By experiment, one obtains for Sc4Rh7Ge6 (U4Re7Si6 type, Im-3m, 34 atoms per cell) a unit cell volume of 536 Å³.

By experiment, one obtains for BN (wurtzite, P63mc, 4 atoms per cell, before annealing) a unit cell volume of 24 Å³.

Measurements on ScCuO2 (R-3m, hexagonal axes, Z = 3, powder X-ray diffraction) yield a unit cell volume of 154 Å³.

By experiment, one obtains for La3HfBi5 (P63/mcm, 18 atoms per cell, 293 K, diffraction) a unit cell volume of 536 Å³.

Measurements on PuPt2 (Fd-3m, Z = 8, diffraction) yield a unit cell volume of 445 Å³.

Measurements on B3H10C2NO7 (P-1, Z = 2, 120 K, diffraction) yield a unit cell volume of 381 Å³.

By experiment, one obtains for PrCrO4 (I41/amd, Z = 4, diffraction) a unit cell volume of 347 Å³.

Measurements on CdBiS2Cl (Pnma, 20 atoms per cell, 293 K, diffraction) yield a unit cell volume of 475 Å³.